Calculated properties

Within DFT-PBEsol, Pu3Si2 (P4/mbm) is found to have a volume of 21.6 Å³ per atom.
La2TlI2 (R-3m, No. 166) was studied in DFT (r2SCAN), where its volume equals 40.7 Å³ per atom.
Sn2InZnSr2 (P6_3/mmc, No. 194) was studied in DFT (r2SCAN), where its volume equals 31.0 Å³ per atom.
Within hybrid DFT (HSE06), CuAlGeSiAs4 (Pc) is found to have a volume of 21.7 Å³ per atom.
Be4H7F (Pmn2_1, No. 31) was studied in DFT (r2SCAN), where its volume equals 8.8 Å³ per atom.
Within r2SCAN+rVV10, NpU2Tl3Se6 (C2/m, No. 12) is found to have a volume of 30.0 Å³ per atom.
As measured, Ba2Ni3F10 (C2/m) has a volume of 13.36 Å³/atom (diffraction). Within r2SCAN+U, Ba2Ni3F10 (C2/m) is found to have a volume of 13.4 Å³ per atom.
ordered Li0.2K0.4Rb0.4F (C2/m, No. 12) was studied in r2SCAN+SOC, where its volume equals 18.2 Å³ per atom.
NaTlCa2Cl6 (R3) was studied in r2SCAN+rVV10, where its volume equals 27.8 Å³ per atom.
A random substitutional alloy of Nb1.286Hf3.714Te4 (I4/m, No. 87) was studied in DFT (r2SCAN), where its volume equals 23.6 Å³ per atom.
Experimentally, InCdCsTe3 (C2/c) has a volume of 39.58 Å³/atom (293 K, diffraction). InCdCsTe3 (C2/c, No. 15) was studied in BLYP, where its volume equals 46.0 Å³ per atom.
Within r2SCAN+rVV10, In2Ga2S3Se (Cm) is found to have a volume of 24.7 Å³ per atom.